First-principles data

When a Te-on-Al antisite defect in Al$_{2}$TeSe$_{2}$ in #109 is calculated with HSE06, the trap level E$_{t}$ − E$_{v}$ (+/2+) is 0.02 eV, the trap depth E$_{c}$ − E$_{t}$ (+/2+) is 3.27 eV, the trap level E$_{t}$ − E$_{v}$ (0/+) is 0.87 eV, the donor ionization energy (0/+) is 2.42 eV, the acceptor ionization energy (-/0) is 1.11 eV and the trap depth E$_{c}$ − E$_{t}$ (-/0) is 2.18 eV.

When CoFeNb$_{6}$ in #200 is calculated with r²SCAN, the DOS at the Fermi level is 0.92 per eV per atom.

We ran r2SCAN+rVV10 on KPb2F5 in I4/mmm and found that its single-crystal elastic constant C13 is 14.79 GPa, its single-crystal elastic constant C33 is 41.70 GPa, its single-crystal elastic constant C44 is 16.89 GPa, its ν (Hill average) is 0.254, its aggregate compressional wave velocity V$_{P}$ is 3.150 km s⁻¹ and its transverse acoustic velocity v$_{T}$ in polycrystalline form is 1.810 km s⁻¹.

When MnLaF$_{7}$ in #14 is calculated with r2SCAN+U, the shear modulus μ is 25.1 GPa, the E is 63.0 GPa, the Poisson's ratio ν is 0.25, the ρ$_{calc}$ is 4.11 g/cm³, the bulk modulus is 38.0 GPa and the elastic anisotropy (universal index) is 3.6.

We ran HSE06 on VNiO$_{4}$ in #74 and found that its theoretical lowest direct bandgap is 2.07 eV.

When CsIO$_{3}$ in #31 is calculated with PBEsol, the lowest Γ-point phonon frequency excluding acoustic modes (imaginary reported as negative) is 45.53 cm^-1.

We ran r²SCAN on Al$_{2}$Au$_{2}$AgMg in #164 and found that its V/N is 16.8 Å^3/atom.

We ran r2SCAN+U on Mn$_{2}$Y$_{3}$Sb$_{3}$O$_{14}$ in #166 and found that its theoretical lowest direct bandgap is 1.62 eV and its theoretical fundamental gap including spin–orbit effects is 1.61 eV.

When B2 RuHf is calculated with PBE+D3, the formation energy from the elements is -0.78 eV per atom. When it is measured, the formation enthalpy is -0.9514 eV/atom (calorimetry).

We ran r²SCAN on Al$_{5}$Pd$_{2}$Zr in #139 and found that its mean interband ε″ (800–2500 nm) is 25.

When Cu$_{16}$Mg$_{6}$Si$_{7}$ in #225 is calculated with r²SCAN, the phonon free energy at 50 K is 37 meV atom⁻¹, the phonon free energy at 100 K is 34 meV atom⁻¹, the phonon free energy at 200 K is 19 meV atom⁻¹, the phonon free energy at 298 K is -7 meV atom⁻¹, the phonon free energy at 600 K is -128 meV atom⁻¹ and the phonon free energy at 1000 K is -347 meV atom⁻¹.

When a Pm-3m NiAl (110)/Fdd2 Ba$_{3}$P$_{4}$ (010) stack is calculated with r2SCAN+rVV10 with HSE06 band edges (remark: this method failed a lab check: a barrier's change between two metals on one substrate), the n-type Schottky barrier is 0.63 eV and the p-type Schottky barrier is 0.44 eV.

We ran r²SCAN on UTh$_{2}$La$_{3}$N$_{6}$ in #12 and found that its (ρλ)_max (worst transport axis) is 37.0 ×10⁻¹⁶ Ω m².

When Ta$_{2}$AlO$_{6}$ in #136 is calculated with r2SCAN+rVV10, the largest local moment is 0.18 μ_B, the magnetization is 0.00 T and the energy by which FM order is favored over the best competing order is -11 meV per magnetic atom.

We ran rVV10 on SrMnBi2 in I-4m2 and found that its maximum spin magnetic moment on a single atom is 3.640 μ_B. When SrMnBi2 (I4/mmm) is measured, the ordered moment is 3.75 μB (for Mn, at 10 K, by neutron diffraction, on a single crystal).

When MoCuF$_{6}$ in #2 is calculated with PBEsol+U (remark: without LO-TO splitting), the ω$_{max}$(Γ) is 613 cm^-1.